Computed values

YNiAl$_{2}$ (Cmcm)
functional: r²SCAN+rVV10
formation energy: -0.69 eV/atom

ZrCrGe (P$\bar{6}$2m)
functional: r2SCAN
formation energy: -0.54 eV/atom

antifluorite Na$_{2}$Te
functional: BLYP
formation energy: -1.08 eV/atom
measured: formation enthalpy -351.3 kJ/mol (298 K)

Mg$_{2}$Zn$_{3}$Se$_{4}$Te (Imm2)
functional: r2SCAN
formation energy: -1.00 eV/atom

YFe$_{2}$B$_{2}$C (I4/mmm)
functional: r2SCAN
formation energy: -0.37 eV/atom

BeAl$_{2}$O$_{4}$ (Pnma)
functional: BEEF-vdW, with its ensemble's spread
formation energy: -2.96 eV/atom
measured: formation enthalpy -2300.8 kJ/mol (chrysoberyl, 298.15 K)

cadmoindite (CdIn$_{2}$S$_{4}$)
functional: PBE0
formation energy: -0.75 eV/atom

Rh$_{9}$Ir$_{2}$Zn (P4/mmm)
functional: r2SCAN
formation energy: -0.06 eV/atom

Ti4ON (P2/m)
functional: r2SCAN
formation energy: -1.71 eV/atom

Hf$_{2}$Ni$_{2}$Cu$_{2}$InAl (P$\bar{4}$m2)
functional: r2SCAN
formation energy: -0.43 eV/atom

ordered MgSe$_{0.5}$S$_{0.5}$ (P3m1)
functional: r2SCAN
formation energy: -1.55 eV/atom

BiMnO$_{3}$ (C2/c)
functional: r2SCAN
formation energy: -1.68 eV/atom

GdNbSe$_{4}$ (C2/c)
functional: SevenNet-l3i5 (machine-learned potential)
formation energy: -1.11 eV/atom

CoSn$_{2}$O$_{2}$F$_{3}$ (P2$_{1}$/c)
functional: r²SCAN+U+rVV10
formation energy: -2.04 eV/atom

IrSnSe (P21/c)
functional: PET-OMat-S (machine-learned potential)
formation energy: -0.39 eV/atom

V$_{6}$Sn$_{2}$C (P$\bar{3}$m1)
functional: PBEsol
formation energy: -0.27 eV/atom

ZrAg4As3 (P21/m)
functional: r²SCAN+rVV10
formation energy: -0.31 eV/atom

Lu$_{8}$Si$_{5}$C (I$\bar{4}$)
functional: PET-OMat-S (machine-learned potential)
formation energy: -0.57 eV/atom

Zr2CuAsP (P3m1), 2 + 2 superlattice
functional: AM05
remark: doubtful: it includes the strain energy of another functional's geometry
formation energy: -0.98 eV/atom

CuInS$_{2}$ (Pna2$_{1}$)
functional: r²SCAN+D3(BJ)
formation energy: -0.68 eV/atom
measured: CuInS2 (I-42d): formation enthalpy -221.7 kJ/mol

SrRhPdSnSb (P4/nmm)
functional: r2SCAN
formation energy: -0.78 eV/atom

LaRuIn$_{5}$ (P4/mmm)
functional: r2SCAN
formation energy: -0.43 eV/atom

Mg$_{2}$Ti$_{2}$Se$_{5}$ (C2/c)
functional: r²SCAN+rVV10
formation energy: -1.35 eV/atom

Mg$_{14}$CuSb (P$\bar{6}$m2)
functional: r2SCAN
formation energy: -0.01 eV/atom